formula & space group & case & theory & remark & result & experimental value \\
\hline
GdPtCu2Zn2 & No. 20 & - & r2SCAN+rVV10 & - & density ρ 11.35 g/cm^3; signed distance to the hull of all other phases (positive above) 27 meV per atom; energy of cohesion 4.18 eV atom⁻¹; Fermi-level density of states 0.38 per eV per atom & - \\
RbAuBr3 & No. 12 & no spin & r2SCAN+rVV10 & - & E_form -1.0 eV atom⁻¹ & - \\
CaNi2B2N & No. 139 & - & r2SCAN & - & density ρ 5.12 g/cm^3; signed distance to the hull of all other phases (positive above) 26 meV per atom; energy of cohesion 5.50 eV atom⁻¹; Fermi-level density of states 0.44 per eV per atom & - \\
L12 Ni3Ge & - & +2.4% uniaxial strain along [111] & PBEsol & - & lattice parameter a 3.540 Å; density ρ 9.318 g/cm^3; mean distance to the closest neighbouring atom 2.478 Å; distance from germanium to the closest atom in its first coordination shell 2.478 Å; maximum first-shell bond length around germanium 2.528 Å; ⟨ε⊥⟩ -0.590 % & unstrained Ni3Ge (Cu3Au type, Pm-3m): a = 3.567 Å \\
antiperovskite Mn3SnN & No. 221 & - & r2SCAN & - & E_form -0.3 eV atom⁻¹ & - \\
zinc-doped GaAs with a dopant concentration of 10^17.44 cm⁻³, annealed at 600 °C after growth at 600 °C, an anion share of 0.4 and a hydrogen partial pressure of 10^−4 bar & - & - & HSE (33% exact exchange) defect energies in mass action & - & log10 p (cm^-3) 17.39; supersaturation expressed as a chemical potential difference -0.687 eV & - \\
Rb2Bi2(SeO3)3F2 & No. 8 & - & r2SCAN & - & density ρ 5.51 g/cm^3; signed distance to the hull of all other phases (positive above) -30 meV per atom; energy of cohesion 3.78 eV atom⁻¹ & - \\
NaAs & P21/c & - & r2SCAN with independent particles and HSE06's gap & - & photovoltaic efficiency limit for an absorber thickness of 100 nm 22.9 % & - \\
BaSi & No. 63 & - & PBEsol & doubtful & resistivity ρ at 300 K 62 micro-ohm cm & - \\
Au6In2Ga & No. 189 & - & r2SCAN & - & density ρ 14.85 g/cm^3; signed distance to the hull of all other phases (positive above) 80 meV per atom; energy of cohesion 3.22 eV atom⁻¹; Fermi-level density of states 0.26 per eV per atom & - \\
β-AgI & - & at 1 GPa & PBEsol & - & V/N 33 Å³/atom & AgI (P63mc) at ambient pressure: volume 34.03 Å³/atom (diffraction) \\
Mn2PtAl & I4/mmm & - & r2SCAN & - & density ρ 9.36 g/cm^3; signed distance to the hull of all other phases (positive above) 107 meV per atom; energy of cohesion 4.45 eV atom⁻¹; Fermi-level density of states 0.39 per eV per atom & - \\
CoP2O6 & C2/c & - & r2SCAN & - & maximum atom-resolved spin moment 2.668 μ_B & - \\
Mn2Au & I4/mmm & transition: Néel & PBE force theorem & - & Curie–Weiss temperature from the magnetic force theorem -1157 K; magnon bandwidth W (force theorem) 238 meV; spin-wave velocity (magnetic force theorem) 64.6 km s⁻¹ & - \\
Rh3Tl2S2 & R-3m & - & r2SCAN+rVV10 & - & V/N 18 Å³/atom & - \\
PbZnSeTe & No. 160 & freestanding sheet, 1 layer & PBE+D3(BJ) & - & cleavage energy Ecl 0.3 J m⁻² & - \\